C15 TaV2 by PET-OMAD-S (machine-learned potential) → min. optical phonon freq. at Γ (imag. as negative) 139.3 cm⁻¹, linear CTE α_avg (300 K) 9.833 10⁻⁶/K, overall Grueneisen parameter (T = 300 K) 1.992, molar heat capacity at constant pressure and 300 K 70.95 J/(mol K), 298.15 K entropy 93.60 J/(mol K)
Y2Fe2Si2C (C2/m, no. 12) by r²SCAN → energy above the convex hull 0.0 meV per atom, atomisation energy per atom 5.55 eV per atom, total DOS at the Fermi energy 0.33 per eV per atom, γ_band 5.39 mJ/(mol K²), density 5.41 g/cm^3; vs measured: Sommerfeld coefficient 16.31 mJ/(mol K²) (from 2 to 17 K, from the heat capacity)